Calculated properties

compound; symmetry; system; method; result; experimental value
anti-CdCl2-type Cs2O; R-3m; -; r2SCAN+rVV10; "mass density 4.89 g/cm3; E_coh 2.66 eV atom⁻¹"; density 4.65 g/cm³ (hexagonal, 298 K), cohesive energy 2.58 eV per atom (heats of formation)
Ta2Mn3OsC; P4/mmm, no. 123; -; DFT (r2SCAN); "Fermi velocity (RMS average) 3.99 10⁵ m/s; ω_p↑² − ω_p↓² (↑ majority spin, ↓ minority spin) -4.3 eV²"; -
Al3PSe3; Cc, no. 9; -; DFT (r2SCAN); heat of formation -0.92 eV atom⁻¹; -
RbBeAuS2; Cccm, no. 66; -; HSEsol; "calculated lowest direct bandgap 1.88 eV; calculated SOC-corrected band gap 1.65 eV; mass density 5.28 g/cm3; energy above the convex hull of competing phases 30 meV per atom"; -
Li2ThN2; P-3m1; -; DFT (r2SCAN); "m*_DOS,e 3.14 m_0; smallest principal value of the conduction-band effective mass tensor 0.95 m_0; electron effective mass in the heaviest direction 1.00 m_0; splitting between the lowest and next conduction bands at the conduction band minimum 1.76 eV; hole DOS mass 1.33 m_0; m_h* along the lightest direction 0.84 m_0"; -
1T-LiTiS2; P-3m1; +0.8% biaxial strain in the (11-20) plane; DFT-PBEsol; "mean density of states in a window of roughly ±0.2 eV centred on E_F 0.489 states/eV per atom; average Fermi velocity 3.882 10⁵ m/s; direction-averaged Drude plasma frequency 3.862 eV; ρ × λ (directional average) 14.33 10⁻¹⁶ Ω m²; strain-induced change in total energy 0.968 meV per atom; mean in-plane stress σ_∥ (positive = tensile) 1.227 GPa"; -
ScCoGe; Pnma; -; DFT (r2SCAN); "mass density 6.45 g/cm3; Fermi-level density of states 0.39 per eV per atom"; -
Li2Mn4CdP4; P-4m2; -; DFT (r2SCAN); total magnetic moment per atom 0.00 μB per atom; -
Pt3Sb2Se2; C2/m; -; DFT (r2SCAN); "mass density 10.72 g/cm3; energy above the convex hull of competing phases 107 meV per atom; E_coh 4.21 eV atom⁻¹; Fermi-level density of states 0.29 per eV per atom"; -
La2O2Te; I4/mmm, no. 139; -; hybrid DFT (HSE06); calculated lowest direct bandgap 3.05 eV; -
Sn2PtSSe5; Cm, no. 8; -; DFT (r2SCAN); m_h* (harmonic average over directions) 0.416 m_0; -
cubic perovskite CsCaBr3; Pm-3m; -; DFT-PBEsol; "Poisson's ratio from the Hill-averaged bulk and shear moduli 0.274; polycrystalline P-wave velocity 3.167 km/s; polycrystalline transverse sound velocity 1.767 km/s; Θ_D (elastic) 177.7 K"; -
C; -; sheet, two layers, parallel, C over C; rev-vdW-DF2; binding energy per unit area between the two layers 0.273 J/m2; -
Eu2AlUO6; Fm-3m, no. 225; -; DFT (r2SCAN); "mass density 8.41 g/cm3; E_coh 6.41 eV atom⁻¹"; -
Hf2TiN3; P-3m1, no. 164; -; PET-OMAD-S (machine-learned potential); B_0 247 GPa; -
CsCl-type AuZn; -; uniaxial strain ε = +1% along [111]; MACE-MPA-0 (machine-learned potential); volume 16.2 Å3/atom; unstrained AuZn (Pm-3m): volume 16.23 Å³/atom (diffraction)
LiMnAs; R-3m; -; mBJ; calculated TB-mBJ bandgap 0.52 eV; -
Sb2Te5O16F8; P21/c, no. 14; -; HSE06+D3; total magnetic moment per atom 0.00 μB per atom; -
V7Pt; Im-3m, no. 229; -; phonons alone in r2SCAN, at 300 K; electron mean free path λ (300 K) 5.8 nm; -
TiZnAl; Cmmm, no. 65; -; PBEsol with the coupling to phonons; electronic heat capacity coefficient γ_el 4.43 mJ/(mol K²); -
Zr3TiN4; R-3m, no. 166; under biaxial strain of -1% in the (0001) plane; PET-OMat-S (machine-learned potential); "strain-induced change in total energy 3.035 meV per atom; mean in-plane stress σ_∥ (positive = tensile) -4.236 GPa"; -
CaNiAl4Si2; P-3m1; (0001) surface, no spin; DFT (r2SCAN); specific surface energy 1.16 J/m2; -
YRu2Ge2; I4/mmm; -; DFT (r2SCAN); total magnetic moment per atom 0.00 μB per atom; -
Tl2SiCl6; Fm-3m, no. 225; -; DD-RSH-CAM with spin-orbit coupling; calculated DD-RSH-CAM direct–fundamental gap difference E_g,dir − E_g 0.76 eV; -
Ge5Te2; P-4m2, no. 115; -; r2SCAN+D4; total magnetic moment per atom 0.00 μB per atom; -
NbON; I41md, no. 109; -; DFT (r2SCAN); heat of formation -1.90 eV atom⁻¹; -
ScZr2Ge; Cmcm; -; DFT-PBEsol; "mass density 6.02 g/cm3; Fermi-level density of states 0.71 per eV per atom"; -
MgZr2S3; P-3m1, no. 164; -; DFT (r2SCAN); "solar absorption efficiency of a flat surface 48 %; plasmonic quality factor −ε_1/ε_2 at 633 nm 0.00; reflectance (633 nm) 49 %; daylight transmittance at a film thickness of 10 nm 47 %; polarization-dependent reflectance difference (633 nm) 16 points; intermediate-to-maximum principal plasma frequency ratio 1"; -
Sr2RhTaO6; I4/m, no. 87; -; DFT (r2SCAN); "mass density 7.36 g/cm3; energy above the convex hull of competing phases -32 meV per atom; E_coh 6.15 eV atom⁻¹"; -
Sc2BeBS; P-6m2; -; DFT (r2SCAN); "mass density 3.33 g/cm3; energy above the convex hull of competing phases 62 meV per atom; E_coh 5.33 eV atom⁻¹; Fermi-level density of states 0.46 per eV per atom"; -
BaIr2Ge2; I4/mmm, no. 139; -; DFT (r2SCAN); volume 21.4 Å3/atom; -
Pt3Ag on Ir(111) with an interlayer of Rh (T = 150 °C, strain = +2%); -; -; RPBE harmonic vibrations; C–O stretch frequency of on-top CO 2049 cm^-1; -